Computed values

AM05 run on Ta3Nb4 (I4/mmm, No. 139), biaxially strained by -2.4% in the (001) plane finished: density of states within about 0.2 eV of the Fermi level = 1.450 states/eV per atom
r2SCAN meta-GGA run on SrCa2GeN (P4/mmm, No. 123) finished: shear modulus = 38.3 GPa, Young's modulus = 93.1 GPa, Poisson ratio = 0.22, density = 3.55 g/cm³, hydrostatic bulk modulus = 54.2 GPa
HSE06+SOC run on CaSnF6 (Fm-3m, No. 225), n-type conduction finished: Seebeck coefficient at 600 K (doping 1e+18 per cm³) = -539 μV/K, Seebeck coefficient at 600 K (doping 1e+19 per cm³) = -342 μV/K, Seebeck coefficient at 600 K (doping 1e+20 per cm³) = -159 μV/K, Seebeck coefficient at 600 K (doping 1e+21 per cm³) = -44 μV/K
r2SCAN meta-GGA run on η-AuSn4 (Ccce, No. 68), -1.6% axial strain in the [001] direction finished: volume = 25.4 Å³/atom [observed: unstrained AuSn4 (Aea2): volume 24.84 Å³/atom (diffraction)]
r²SCAN+rVV10 run on Ba2InP2 (Cmc21, No. 36) (remark: has imaginary modes) finished: most imaginary phonon frequency = -51 cm-1, highest phonon frequency = 277 cm-1
r2SCAN meta-GGA run on Nb3W2Mo3 (Immm, No. 71) finished: interband ε2 (3 eV) = 20, interband ε2 (5 eV) = 24
LAK run on Ta3Cr (Fm-3m, No. 225) finished: density of states within about 0.4 eV of the Fermi level = 1.167 states/eV per atom
r2SCAN meta-GGA run on CoSbAs (Pmn21) finished: states at the Fermi level = 0.28 per eV per atom